Computed values

Within r2SCAN+rVV10 with HSE06 band edges, antisite As on the Ga sublattice (AsGa) in orthorhombic Ga₅As₃Se₃ [Pmm2, orthorhombic] (site 1a at 0 0 0, in the growth that favours it most) is found to have a formation energy with Fermi level at valence band top (charge 0) of 1.70 eV.
tetragonal ZrTi₂SnC [P4/mmm, tetragonal] was studied in r²SCAN, where its nearest neighbours (Ti–C) equals 2.11 Å, its nearest neighbours (Zr–C) equals 2.32 Å and its nearest neighbours (Zr–Sn) equals 2.99 Å.
monoclinic Ca₃GdSb₃ [Cc, monoclinic] was studied in r2SCAN+rVV10, where its mean spins with what they induce (Gd) equals 7 μB.
Mobile holes (h⁺) in orthorhombic SrCuScSeS₂ [Cmcm, orthorhombic] was studied in r2SCAN + spin-orbit coupling (remark: The undoped crystal's own electrons and holes change the coefficient by 10 μV/K or more up to 10¹⁸ per cm³ at 900 K, and the second set's often at heavier doping and lower temperature too. Those values hang on the gap, and on giving electrons and holes the same relaxation time. r2SCAN usually makes a gap too narrow. HSE06 gives these bands a gap of 1.68 eV), where its Seebeck coefficient at 600 K (doping 1e+18 per cm³) equals 629 μV/K, its Seebeck coefficient at 600 K (doping 1e+19 per cm³) equals 432 μV/K, its Seebeck coefficient at 600 K (doping 1e+20 per cm³) equals 248 μV/K and its Seebeck coefficient at 600 K (doping 1e+21 per cm³) equals 98 μV/K.
Fr3P [P63/mmc] was studied in r2SCAN+rVV10, where its mean Bader charge (Fr) equals 0.60 e and its mean Bader charge (P) equals -1.81 e.
Within r2SCAN+rVV10, cubic Cs₂AgScI₆ [Fm3̄m, cubic] is found to have a volume of 40.3 Å³ per atom.
orthorhombic Na₂SiO₃ [Cmc2₁, orthorhombic] was studied in r²SCAN, where its volume equals 12.7 Å³ per atom. Measurements on it find a volume of 12.58 Å³/atom (diffraction).
Within r2SCAN+rVV10, Pd(100) on a cubic TaN(100) substrate is found to have a work of separation of 3.61 J/m², a shortest distance across of 2.34 Å and a contact potential of 2.13 eV.